{"compound": "Ba2GdRuO6", "space_group": "No. 225", "method": "r2SCAN", "mean atomic volume [Å³/atom]": 14.9}
{"compound": "NaLuPd6O8", "space_group": "No. 200", "method": "r2SCAN", "mean atomic volume [Å³/atom]": 11.8}
{"compound": "Sc2MnCo3", "space_group": "No. 65", "method": "PBEsol", "mean atomic volume [Å³/atom]": 13.3}
{"compound": "Y4Ru2NiGa", "space_group": "R-3m", "method": "SevenNet-0 (machine-learned potential)", "mean atomic volume [Å³/atom]": 20.4}
{"compound": "ScPd2Au2", "space_group": "No. 12", "method": "r2SCAN", "mean atomic volume [Å³/atom]": 16.7}
{"compound": "niobium metal (Nb)", "space_group": "No. 70", "system": "biaxially strained by +1.5% in the (010) plane", "measured": "unstrained Nb (Im-3m): volume 18.07 Å³/atom (diffraction)", "method": "PBEsol", "mean atomic volume [Å³/atom]": 18.0}
{"compound": "Li3SbS3", "space_group": "Pna21", "method": "r2SCAN", "mean atomic volume [Å³/atom]": 19.7}
{"compound": "Zn2Ge2P2SbAs", "space_group": "No. 1", "method": "WC", "mean atomic volume [Å³/atom]": 22.3}
{"compound": "Mg2SSe", "space_group": "No. 122", "method": "PBEsol", "mean atomic volume [Å³/atom]": 24.3}
{"compound": "LiBi3O4Br2", "space_group": "No. 38", "method": "r2SCAN", "mean atomic volume [Å³/atom]": 19.2}
{"compound": "CdCu4O5", "space_group": "No. 119", "method": "r2SCAN", "mean atomic volume [Å³/atom]": 12.0}
{"compound": "IrPSe", "space_group": "P213", "method": "r2SCAN", "mean atomic volume [Å³/atom]": 16.5}
{"compound": "yttrium(III) sulfide (Y2S3)", "space_group": "No. 62", "measured": "Y2S3 (P21/m): volume 23.57 Å³/atom (293 K, diffraction)", "method": "r2SCAN", "mean atomic volume [Å³/atom]": 21.6}
{"compound": "Hf5FeSb3", "space_group": "No. 189", "method": "r2SCAN", "mean atomic volume [Å³/atom]": 20.2}
{"compound": "Ba3Sc4O9", "space_group": "No. 148", "system": "biaxially strained by -3% in the (0001) plane", "method": "rigid-ion Morse (force field)", "mean atomic volume [Å³/atom]": 13.9}
{"compound": "silicon ditelluride (SiTe2)", "space_group": "No. 166", "method": "optB86b-vdW", "mean atomic volume [Å³/atom]": 27.9}
{"compound": "AlB2-type manganese diboride", "measured": "volume 7.92 Å³/atom (diffraction)", "method": "PET-OMat-S (machine-learned potential)", "mean atomic volume [Å³/atom]": 7.5}
{"compound": "rhodium sesquioxide (Rh2O3)", "space_group": "No. 167", "system": "NM calculation", "method": "r2SCAN", "mean atomic volume [Å³/atom]": 10.6}
{"compound": "Ca2ZnN2", "space_group": "No. 139", "measured": "volume 16.26 Å³/atom (diffraction)", "method": "HSE06", "mean atomic volume [Å³/atom]": 16.1}
{"compound": "Sc3RuPt2", "space_group": "No. 164", "method": "r2SCAN", "mean atomic volume [Å³/atom]": 17.1}
{"compound": "Ti3CBi", "space_group": "No. 63", "method": "r2SCAN", "mean atomic volume [Å³/atom]": 16.2}
{"compound": "CsKAuP", "space_group": "P21/m", "system": "at 4 GPa", "method": "r2SCAN", "mean atomic volume [Å³/atom]": 27.8}
{"compound": "Pb3Sn2S2Se3", "space_group": "R3m", "system": "-1.5% biaxial strain in the (11-20) plane", "method": "r2SCAN", "mean atomic volume [Å³/atom]": 27.1}
{"compound": "NiCo5Ge3", "space_group": "No. 193", "method": "PBEsol", "mean atomic volume [Å³/atom]": 11.2}
{"compound": "V4NiPd2", "space_group": "No. 65", "method": "MACE-MPA-0 (machine-learned potential)", "mean atomic volume [Å³/atom]": 13.8}
{"compound": "Be50C19N8", "space_group": "No. 162", "method": "r2SCAN", "mean atomic volume [Å³/atom]": 6.8}
{"compound": "Cd6SeSTe4", "space_group": "No. 5", "method": "HSE06", "mean atomic volume [Å³/atom]": 28.9}
{"compound": "PbSn2ZnTe4", "space_group": "No. 99", "method": "PET-OMAD-S (machine-learned potential)", "mean atomic volume [Å³/atom]": 29.7}
{"compound": "TaV2C2", "space_group": "No. 166", "method": "r2SCAN", "mean atomic volume [Å³/atom]": 11.1}
{"compound": "ScAgZn2", "space_group": "No. 225", "method": "HSE06", "mean atomic volume [Å³/atom]": 16.8}
{"compound": "Ba2Pd(PO4)2", "space_group": "No. 12", "method": "r2SCAN", "mean atomic volume [Å³/atom]": 16.4}
{"compound": "MgMoSe4", "space_group": "No. 15", "system": "biaxially strained by -3% in the (010) plane", "method": "rVV10", "mean atomic volume [Å³/atom]": 24.6}